r²SCAN+rVV10 predicts that triclinic C13H14BrNO3S in P-1 has a heat of formation of -0.2 eV per atom.
r2SCAN predicts that PtAl in C2/m has a heat of formation of -1.0 eV per atom. When PtAl (P213) is measured, the formation enthalpy is -199.9 kJ/mol (quoted from the de Boer and Pretorius compilations).
r2SCAN gives YTi2Co3 in P4/mmm a heat of formation of -0.3 eV per atom.
PBEsol predicts that In3GaP2Sb2 in Cm has a heat of formation of -0.1 eV per atom.
r²SCAN+rVV10 gives RbNaBeBr4 in P21/m a heat of formation of -1.6 eV per atom.
r2SCAN predicts that monoclinic Y2Au2Al3 in C2/m has a heat of formation of -0.8 eV per atom.
r2SCAN predicts that monoclinic RbCrP2O5S2 in C2 has a heat of formation of -1.9 eV per atom.
PBEsol gives hexagonal VMo3N4 in P6_3mc a heat of formation of -0.8 eV per atom.
r2SCAN predicts that triclinic NiPt2Si2 in P-1 has a heat of formation of -0.6 eV per atom.
HSEsol gives monoclinic Cd8GeSi8Sb14O in C2 (no spin) a heat of formation of 0.0 eV per atom.
r²SCAN+rVV10 gives monoclinic K3Mg2PaSe6 in C2/m a heat of formation of -1.6 eV per atom.
r²SCAN+rVV10 predicts that tetragonal thallium monoselenide has a heat of formation of -0.4 eV per atom. Experimentally, it has a formation enthalpy of -14.57 kcal/mol, or -0.3159 eV/atom (298 K).
r²SCAN+rVV10 predicts that Rb3U2NpS6 in C2/m has a heat of formation of -1.8 eV per atom.
HSE06 predicts that monoclinic H2V2O5 in C2/m (remark: doubtful: it includes the strain energy of another functional's geometry) has a heat of formation of -2.0 eV per atom.
BEEF-vdW predicts that monoclinic Mn3Co2IrSi6 in C2/m has a heat of formation of -0.4 eV per atom.
r²SCAN, corrected for spin-orbit coupling predicts that 1T-TiTe2 in P-3m1 has a heat of formation of -0.8 eV per atom. Measurements on it find a formation enthalpy of -50.9 kcal/mol.
r²SCAN+rVV10 predicts that Rb2PoBr2Cl4 in I4/m has a heat of formation of -1.5 eV per atom.
r2SCAN gives cubic BaLaSc2O6 in Fm-3m a heat of formation of -3.3 eV per atom.
r2SCAN predicts that B20 nickel monosilicide in P2_13 has a heat of formation of -0.4 eV per atom. As measured, NiSi (Pnma) has a formation enthalpy of -89.9 kJ/mol, or -0.466 eV/atom (298 K).
r²SCAN+rVV10 gives tetragonal RbGdTe4 in P4/nbm a heat of formation of -1.1 eV per atom.
r²SCAN+U gives monoclinic V4Mo2O13 in C2/m a heat of formation of -2.2 eV per atom.
r2SCAN gives monoclinic Ba2GaSe3 in C2/m a heat of formation of -1.8 eV per atom.
optPBE-vdW predicts that C12H16Cl2AgN4O2 in P-1 (remark: doubtful: it includes the strain energy of another functional's geometry) has a heat of formation of -0.2 eV per atom.
r2SCAN gives tetragonal Ba4Al5SiAsO12 in I-4 a heat of formation of -3.1 eV per atom.
BEEF-vdW gives Co2PtAl4 in R3m (R3m order with 75% unlike pairs) (remark: doubtful: it includes the strain energy of another functional's geometry) a heat of formation of -0.6 eV per atom.
r2SCAN predicts that orthorhombic UAu4Ge2 in Cmmm has a heat of formation of -0.2 eV per atom.
r²SCAN+U gives Ho3Fe5O12 garnet a heat of formation of -2.6 eV per atom.
r²SCAN+U+rVV10 gives TmBiTe3 in R-3m a heat of formation of -0.9 eV per atom.
r²SCAN+rVV10 predicts that tetragonal Cs2PbICl3 in I4mm has a heat of formation of -1.8 eV per atom.
r2SCAN gives tetragonal Cr3NiRh4 in I4/mmm a heat of formation of -0.1 eV per atom.
r²SCAN+rVV10 gives tetragonal Cs2MgCdAs2 in P-4m2 a heat of formation of -0.7 eV per atom.
r2SCAN gives cubic MoSi15C16 in I-43m a heat of formation of -0.2 eV per atom.